Rb₂RaU₂O₇ (space group No. 139)
functional: HSE
theoretical least direct gap: 3.78 eV

MgSc₂S₄ thiospinel
functional: HSE
theoretical band gap: 2.63 eV
measured: band gap = 3.0 eV (powder, 300 K, optical)

Pb6B10O21 (space group P-1), interstitial O
functional: r²SCAN with HSE06 band edges
remark: further charges may be stable
transition level above valence band (+2/0): 0.52 eV
transition level below conduction band (+2/0): 3.84 eV
transition level above valence band (0/-1): 1.35 eV
transition level below conduction band (0/-1): 3.01 eV
transition level above valence band (-1/-2): 1.83 eV
transition level below conduction band (-1/-2): 2.53 eV

Dy2O3 (space group Ia-3), Na on Dy's site, site 8a at 0 0 0
functional: r²SCAN with HSE06 band edges
remark: further charges may be stable
zero phonon line (electron capture at charge -1): 4.01 eV
relaxation energy (electron capture at charge -1): 1.11 eV
mean phonon energy (electron capture at charge -1): 45 meV
lower bound on the Huang Rhys factor (electron capture at charge -1): 24.4
classical barrier to nonradiative capture (electron capture at charge -1): 1.89 eV
emission peak if radiative (electron capture at charge -1): 2.90 eV

Y₃Ni₂Si₃ (space group No. 63)
functional: r²SCAN
states at the Fermi level: 0.31 per eV per atom

Ba2LaAlS5 (space group Cmc21)
functional: r²SCAN+rVV10 and r²SCAN
electron Frohlich coupling: 1.89
electron polaron binding: 63 meV
electron polaron mass: 0.80 m_e
hole Frohlich coupling: 2.88
hole polaron binding: 99 meV
mean longitudinal polar phonon: 33 meV

1T-PtS₂
functional: HSE06+D3
mean electron effective mass: 0.32 m_e

K₃Pd₂H₄ (space group No. 63)
functional: r²SCAN
unscreened plasma energy of free electrons: 3.64 eV
least unscreened plasma energy over polarisations: 2.28 eV
lowest plasmon: 2.35 eV
width of clear window above plasmon: 0.01 eV
sunlight absorbed by an opaque piece: 61 %
daylight through a 10 nm film: 84 %

CsCmS₂ (space group No. 166)
functional: r²SCAN+rVV10
electron mass (in the ab plane): 0.49 m_e
electron mass (along c): 0.62 m_e

(010)-oriented SrAgCrTe₃ surface (space group No. 11), 8.4 Å slab
functional: optB88-vdW
theoretical band gap: 0.00 eV

SmMnO3 (space group Pnma)
functional: r²SCAN+U
mean Bader basin volume (Sm): 14.7 Å³
mean Bader basin volume (Mn): 7.7 Å³
mean Bader basin volume (O): 12.2 Å³

Y2Pd3Al (space group P63/mmc)
functional: r²SCAN
remark: metallic, and in good metals electrons carry most of the heat
bulk over shear modulus: 2.58
longitudinal sound speed: 4.76 km/s
transverse sound speed: 2.41 km/s
mean sound speed: 2.70 km/s
Debye temperature: 303 K
minimum lattice thermal conductivity: 0.76 W/(m K)